We ran r2SCAN on rhombohedral Mg$_2$Ni$_3$Rh (R$\bar{3}$m, #166) and found that its saturation magnetic polarisation J$_s$ is 0.056 T and its spin polarization at E$_F$ is 5 %.

When trigonal Li$_2$SnF$_6$ (P$\bar{3}$1m, #162) is calculated with r2SCAN, the lowest zone-centre optic mode frequency (negative when imaginary) is 175.3 cm^-1, the relative permittivity ε$_r$ (electronic contribution, averaged over directions) is 2.171, the directionally averaged long-wavelength refractive index is 1.474 and the refractive index difference n$_e$ − n$_o$ is 0.003.

When cubic Cs$_2$SrMnCl$_6$ (Fm$\bar{3}$m, #225) is calculated with r2SCAN+U+rVV10, the average net Bader charge per Cs atom is 0.88 e, the average net Bader charge per Sr atom is 1.60 e, the average net Bader charge per Mn atom is 1.47 e and the average net Bader charge per Cl atom is -0.81 e.

We ran r2SCAN on monoclinic Ca$_2$Mn$_2$O$_2$SeS (Cm, #8) and found that its total magnetic moment per atom is 0.00 Bohr magnetons per atom.

When Cu2CoSiS4 (I-42m) (at 300 K) is calculated with r2SCAN, the lattice thermal conductivity κ$_L$ in the a direction is 10 W m⁻¹ K⁻¹, the κ$_L$ along b is 10 W m⁻¹ K⁻¹ and the c-axis lattice thermal conductivity is 8.0 W m⁻¹ K⁻¹.

When monoclinic Ag$_8$Au$_2$Ga (C2/m, #12) is calculated with r2SCAN, the 4p orbital population per Ga atom (occupied states) is 2.6 and the normalized first moment of the occupied Ga 4p projected density of states about E$_F$ is -3.32 eV.

When Eu substituting for Al in monoclinic Al$_7$BN$_8$ (Cm, #8) (site 4b at 0.34 0.24 0.17, in the growth that favours it most) is calculated with r2SCAN with HSE06 band edges, the formation energy (E$_F$ = E$_g$/2) is 2.63 eV.

We ran r2SCAN on a neutral Zr vacancy in Zr5Ga2C3 (R-3m) (site 6c at 0 0 0.19, Zr-rich) and found that its defect formation energy (no ionic relaxation) is 6.29 eV and its change in total magnetic moment is 0.0 μ_B.

When trigonal MgI$_2$(0001) with an orthorhombic MgTi$_2$O$_5$(001) overlayer is calculated with r2SCAN+rVV10 with HSE06 band edges, the VBO (MgTi$_2$O$_5$ relative to MgI$_2$) is -0.994 eV and the CBO (MgTi$_2$O$_5$ relative to MgI$_2$) is -0.682 eV.

We ran AM05 on cubic Zr$_3$InN (Pm$\bar{3}$m, #221) (-1% uniaxial strain along [001]) and found that its V/N is 18.0 Å^3/atom.

We ran r2SCAN+rVV10 on SiTe2 (I-43m) and found that its V/N is 41.7 Å^3/atom.

We ran r2SCAN on rhombohedral CaHgO$_2$ (R$\bar{3}$m, #166) (at 600 K) and found that its phonon frequency below which 50% of the heat is carried for a grain size of 100 nm is 79 cm^-1 and its phonon frequency below which 90% of the heat is carried for a grain size of 100 nm is 210 cm^-1.

When CdRhTeO6 (P-31c) is calculated with r2SCAN shifted to the HSE06 gap, the long-wavelength index of refraction is 2.55, the high-frequency relative permittivity is 6.53, the optical anisotropy Δn in the long-wavelength limit is 0.483, the refractive-index anisotropy at 589 nm is 2.396 and the direct optical absorption onset E$_{onset}$ at 1 μm⁻¹ is 1.70 eV.

We ran r2SCAN+U on tetragonal Ba$_2$CaCu$_2$ZnO$_6$ (P4/mmm, #123) and found that its electric field gradient V$_{zz}$ at Ba is 3.71 ×10²¹ V/m², its η of the EFG at Ba is 0.00, its magnitude of C$_Q$(Ba) is 21.2 MHz, its frequency of the uppermost Ba NQR line is 10.6 MHz, its electric field gradient V$_{zz}$ at Ca is -1.13 ×10²¹ V/m² and its η of the EFG at Ca is 0.00.

We ran MACE-MPA-0 (machine-learned potential) on a (10$\bar{1}$0)-oriented surface of hexagonal BaPt$_2$In (P6$_3$/mmc, #194) (4.0 Å film) and found that its specific surface energy is 0.82 J m⁻².

Experiment gives unstrained AuIn2 (Fm-3m) a band gap of 0 eV (a metal, no gap). We ran HSE06 on cubic AuIn$_2$ (Fm$\bar{3}$m, #225) (-1.5% biaxial strain in the (110) plane) and found that its calculated E$_g$ is 0.00 eV.

When Si(111) contacted by TiC is calculated with r2SCAN, the interfacial energy γ is 1.18 J m⁻².

When hexagonal Ba$_3$Mn$_2$ZrO$_9$ (P6$_3$/mmc, #194) is calculated with r2SCAN+U, the m$_h$* (ab plane) is 1.9 m₀ and the hole mass parallel to the c-axis is 3.0 m₀.

We ran PBEsol on Co3Sn2 (Pnma) and found that its modulus of elasticity in shear is 79 GPa and its modulus of elasticity is 205 GPa.

When CaHgI2 (R-3m) is calculated with PET-MAD-S 1.6 (machine-learned potential), the enthalpy of formation is -1.44 eV per atom.

We ran PBEsol+SOC on rhombohedral Cu$_3$NbS$_3$Se (R3m, #160) and found that its calculated E$_g$ is 1.52 eV.

When Ti5NbRu4 (P4/mmm) is calculated with r2SCAN, the ε$_1$ at 633 nm is 17 and the imaginary permittivity ε″ at 633 nm is 35.

We ran r2SCAN on a (001)-oriented surface of monoclinic Cu$_2$CdGeSe$_2$S$_2$ (C2, #5) (top layer a half layer of Cd, then Se) and found that its shift of the outer Cd atoms toward the vacuum, relative to the slab midplane is -0.98 Å.

In experiments on MoO3 (orthorhombic alpha-MoO3, Pnma), the band gap is 3.2 eV. When MoO3-II (P21/m) is calculated with HSE06, the calculated E$_g$ is 3.23 eV.

We ran r2SCAN+rVV10 with HSE06 band edges on Cl substituting for O in triclinic Te$_3$SeO$_8$ (P$\bar{1}$, #2) (site 2i at 0.32 0.36 0.07) (remark: further charges may be stable) and found that its (+3/+1) charge transition level above the VBM is 0.82 eV, its (+3/+1) charge transition level below the CBM is 3.14 eV, its (+1/0) charge transition level above the VBM is 2.21 eV, its (+1/0) charge transition level below the CBM is 1.75 eV, its (0/-1) charge transition level above the VBM is 2.40 eV and its (0/-1) charge transition level below the CBM is 1.57 eV.

We ran r2SCAN on Ca3Ga3Ge2 (Cmcm) and found that its ε$_1$ at 633 nm is 8.7 and its imaginary permittivity ε″ at 633 nm is 17.

When F substituting for Se in monoclinic Sb$_2$Se$_3$ (C2/m, #12) (site 4i at 0.12 0 0.96, in the growth that favours it most) is calculated with r2SCAN+rVV10 with HSE06 band edges, the ΔE$_f$(q = +1) with the Fermi energy at the VBM is 0.33 eV and the ΔE$_f$(q = -1) with the Fermi energy at the VBM is 1.60 eV.

We ran PBEsol on Na2YBiO4 (P2/m) (at 7.5 GPa) and found that its lowest zone-centre optic mode frequency (negative when imaginary) is 76.24 cm^-1, its relative permittivity ε$_r$ (electronic contribution, averaged over directions) is 4.586 and its directionally averaged long-wavelength refractive index is 2.142.

We ran r2SCAN+D4 on orthorhombic GeTe (Cmcm, #63) and found that its sliding barrier ΔE$_{slide}$ is 5.87 meV/Å².

When cubic BN(100) with an orthorhombic MgSiN$_2$(010) overlayer, lattice match 2 is calculated with r2SCAN+rVV10 with HSE06 band edges, the VBO (MgSiN$_2$ relative to BN) is -0.898 eV and the CBO (MgSiN$_2$ relative to BN) is -1.10 eV.

When orthorhombic Ba$_2$SrGa$_2$Si$_2$ (Immm, #71) is calculated with r2SCAN, the resistivity–mean free path product along the worst axis is 435 ×10⁻¹⁶ Ω m².

We ran r2SCAN on triclinic Bi$_6$CdO$_4$(PO$_4$)$_4$ (P$\bar{1}$, #2) and found that its density is 7.20 g/cc, its ΔE vs. competing phases is -25 meV atom⁻¹ and its cohesive energy E$_c$ is 4.69 eV per atom.